Crystal	Symmetry	System	Theory	Remark	Result	experimental value
BaSr2Ga2Sn2	No. 71	-	DFT (r2SCAN)	-	calculated band gap including spin-orbit coupling 0.00 eV	-
SrPtPuO6	P-31c	-	DFT (r2SCAN)	-	energy above the ground-state hull 72 meV atom⁻¹; crystal binding energy relative to isolated atoms 5.23 eV atom⁻¹; theoretical density 7.66 g/cm3; formation energy per atom including spin-orbit coupling -2.213 eV atom⁻¹	-
MgMo2O4	Fd-3m	at 6 GPa	DFT (r2SCAN)	-	lattice parameter along the a axis 8.448 Å; theoretical density 6.173 g/cm3; average nearest-neighbor distance 1.921 Å; distance from molybdenum to the closest atom in its first coordination shell 2.101 Å; d_max from Mo to its first coordination shell 2.101 Å; (V − V0)/V0 -2.603 %	-
PrRh2Si2	No. 139	-	DFT (r2SCAN)	4f levels left out	calculated E_gap 0.00 eV	band gap 0 eV (a metal, no gap)
La6CoGa3	No. 14	-	DFT (r2SCAN)	-	enthalpy of formation -0.36 eV atom⁻¹	-
VCr2Mn3	P4/mmm	-	DFT (r2SCAN)	-	volume 11.1 Å³/atom	-
La2Ni4Ge3As	No. 99	-	DFT (r2SCAN)	-	avg. Im ε_inter for λ from 800 to 2500 nm 19	-
CoBe3	No. 139	-	DFT (r2SCAN)	-	imaginary part of the interband dielectric function at 0.5 eV 4.6; imaginary part of the interband dielectric function at 0.75 eV 6.4; imaginary part of the interband dielectric function at 1 eV 17; imaginary part of the interband dielectric function at 1.25 eV 18; imaginary part of the interband dielectric function at 1.5 eV 17; imaginary part of the interband dielectric function at 2 eV 24	-
LaZnSbO	No. 129	-	r2SCAN shifted to the HSE06 gap	-	real part of the refractive index at 589 nm with the electric field perpendicular to c 3.98; nc(589 nm) 3.51	-
Ni5ZnGa4	No. 123	-	DFT (r2SCAN)	-	Ni 3d PDOS per atom integrated over occupied states 9.0; Ni 3d-band center vs. EF (occupied states) -2.13 eV; Zn 3d PDOS per atom integrated over occupied states 10; Zn 3d-band center vs. EF (occupied states) -7.53 eV; Ga 4s PDOS per atom integrated over occupied states 1.1; Ga 4s-band center vs. EF (occupied states) -7.87 eV	-
ScRh3C	No. 221	conduction-band electrons	HSE06 + SOC	-	Seebeck coefficient S at T = 300 K and doping concentration 1e+18 cm⁻³ -4 μV/K; Seebeck coefficient S at T = 300 K and doping concentration 1e+19 cm⁻³ -9 μV/K; Seebeck coefficient S at T = 300 K and doping concentration 1e+20 cm⁻³ -48 μV/K; Seebeck coefficient S at T = 300 K and doping concentration 1e+21 cm⁻³ -38 μV/K	-
HgCdOSe	Pca21	electrons	HSE06 + SOC	-	Seebeck coefficient S at T = 600 K and doping concentration 1e+18 cm⁻³ -121 μV/K; Seebeck coefficient S at T = 600 K and doping concentration 1e+19 cm⁻³ -90 μV/K	-
SrZnO2	No. 62	-	DFT (r2SCAN)	-	Zn 3d PDOS per atom integrated over occupied states 9.9; zinc 3d band centre (filled states only, valence band top at zero) -4.87 eV; O 2p PDOS per atom integrated over occupied states 5.4; oxygen 2p band centre (filled states only, valence band top at zero) -1.92 eV	-
CsPaBr6	R-3m	-	hybrid DFT (HSE06)	-	calculated smallest direct band-gap energy Eg,dir 3.35 eV; calculated band gap including spin-orbit coupling 3.10 eV; calculated minimum direct band gap with spin-orbit coupling 3.10 eV	-
Ca2BiO2(AsO4)	Cmc21	Bi on Ca's site, in the growth that favours it most	r2SCAN with HSE06 band edges	further charges may be stable	defect formation energy with EF halfway between the VBM and CBM 0.28 eV	-
Cs2PdPt3O6	No. 166	-	r2SCAN shifted to the HSE06 gap	-	calculated blueshift of the absorption onset from the bandgap 0.33 eV; direct optical absorption onset E_onset at 10 μm⁻¹ 1.62 eV; coefficient of direct absorption for 589 nm light 10 per μm; ideal solar cell efficiency for a 0.5 μm thick absorber with direct absorption only 22.5 %	-
In5Al3P4Sb4	R3m	-	HSEsol	-	calculated E_gap 0.24 eV	-
MgNi2Cu3	No. 191	-	DFT (r2SCAN)	-	width of the energy range where the principal components of Re ε differ in sign 0.00 eV; avg. Im ε_inter for λ from 800 to 2500 nm 35	-
Ni5PtO8	No. 71	-	r2SCAN+U	-	maximum altermagnetic spin splitting 0.39 eV; average altermagnetic spin splitting 0.059 eV; E(lowest non-altermagnetic order) − E(lowest altermagnetic order) 23.5 meV per magnetic atom	-
CuGa2AsS2	No. 119	N substituting for S	r2SCAN with HSE06 band edges	further charges may be stable	transition level ε(0/−) measured from the VBM 0.56 eV; transition level ε(0/−) measured down from the CBM 0.60 eV	-
Sr4Ca4Ti3Ge5O24	I41/a	-	DFT (r2SCAN)	-	theoretical density 4.44 g/cm3; decomposition energy ΔEd (compound minus competing phases) 20 meV atom⁻¹	-
Mg2Cu3Ga4	No. 69	-	DFT (r2SCAN)	-	dNN(Cu–Cu) 2.49 Å; Cu–Ga nearest-neighbor distance 2.49 Å; Mg–Ga nearest-neighbor distance 2.89 Å	-
Sc2Te3	No. 148	-	r2SCAN and r2SCAN+rVV10	-	optical dielectric constant 12.1; ε_ion 10.9; index of refraction 3.48; refractive index anisotropy (Δn) 0.041; reflectance R (hν < Eg) 0.306; electronic polarizability αe 28.2 Å³ per formula unit	-
C3H5NO2SZn	P212121	-	r2SCAN and r2SCAN+rVV10	-	optical dielectric constant 3.19; ε_ion 2.31; index of refraction 1.79; refractive index anisotropy (Δn) 0.044; reflectance R (hν < Eg) 0.080; electronic polarizability αe 12.2 Å³ per formula unit	-